First-principles data

At the PET-MAD-S 1.6 (machine-learned potential) level, HgZn₆Se₇ (R3m) shows a bulk modulus of 58 GPa.

At the r²SCAN level, GaV₂O₄ (I4₁/amd) shows a bulk modulus of 209 GPa.

According to r2SCAN+rVV10, AgZn₂InTe₄ (I4̄) has a bulk modulus of 49 GPa.

According to r2SCAN+U, Ba₃V₂O₇ (I4/mmm) has a bulk modulus of 116 GPa.

In experiments on MgTi2O5 (Cmcm), the bulk modulus is 167 GPa (single crystal, high-pressure single-crystal X-ray diffraction to 8 GPa). According to r²SCAN, karrooite (magnesium dititanate) (Cmcm) has a bulk modulus of 178 GPa.

According to PBEsol, Sc₆Nb₃C₈ (P3̄1m) has a bulk modulus of 183 GPa.

At the PBEsol level, Ti₃NbIn₂C₂ (P3m1) shows a bulk modulus of 150 GPa.

Measurements on InTe (Fm-3m) find a bulk modulus of 69.7 GPa (6-coordinate). At the r²SCAN level, rocksalt indium monotelluride shows a bulk modulus of 46 GPa.

According to r²SCAN, ZrTi₆Sn₄ (R3̄m) has a bulk modulus of 108 GPa.

At the r2SCAN+rVV10 level, AgTe2 (Pnnm) shows a bulk modulus of 50 GPa.

According to r²SCAN, Y₃Ag₂In (P4/mmm) has a bulk modulus of 69 GPa.

According to r²SCAN, Sr₂Mn₄Si₃Ge (Amm2) has a bulk modulus of 66 GPa.

At the r²SCAN level, La₃MnAl₃Si₂ (P6̄2m) shows a bulk modulus of 72 GPa.

Measurements on Co2SiO4 (spinel, Fd-3m) find a bulk modulus of 206 GPa (pressure derivative assumed 4, static compression XRD). At the r²SCAN level, cobalt orthosilicate (I4̄2d) shows a bulk modulus of 138 GPa.

According to r²SCAN, Ruddlesden-Popper barium orthoplumbate has a bulk modulus of 97 GPa.

At the r²SCAN level, MgGaAlF6 (P312) shows a bulk modulus of 45 GPa.

At the r2SCAN+rVV10 level, YPSe₃S (P1̄) shows a bulk modulus of 21 GPa.

At the r²SCAN level, Ni₅Sb₂ (C2/m) shows a bulk modulus of 166 GPa.

At the r²SCAN level, Mn₂FeCo (F4̄3m) shows a bulk modulus of 122 GPa.

At the PET-OMat-S (machine-learned potential) level, CaIrNi (Imma) shows a bulk modulus of 128 GPa.

At the r²SCAN level, ZnSc₆S₄ (C2/m) shows a bulk modulus of 84 GPa.

According to PET-OMat-S (machine-learned potential), LaCoGa₂Bi (P4/mmm) has a bulk modulus of 63 GPa.

At the r²SCAN level, Y₃CuSnSe₇ (P6₃) shows a bulk modulus of 54 GPa.

At the r²SCAN level, Ni₆GaAl₅ (Cmmm) shows a bulk modulus of 177 GPa.

According to r²SCAN, MgMo₂Rh₃ (P4/mmm) has a bulk modulus of 206 GPa.

According to r2SCAN+rVV10, PtS2O6F2 (P-3) has a bulk modulus of 24 GPa.

At the r2SCAN+D4 level, Y₂IrAuBi₂ (P4̄m2) shows a bulk modulus of 93 GPa.

According to r²SCAN, ScZrIr₂Ga₄ (Amm2) has a bulk modulus of 145 GPa.

According to r²SCAN, Ba₂NiPtN (P4/mmm) has a bulk modulus of 71 GPa.

According to r²SCAN, Sc₂Ni₂In (P4/mbm) has a bulk modulus of 107 GPa.

At the r²SCAN level, Zr₅Ge₃ (P6₃/mcm) shows a bulk modulus of 129 GPa.

According to PBEsol, YSc5Ni2Zn4 (C2/m) has a bulk modulus of 89 GPa.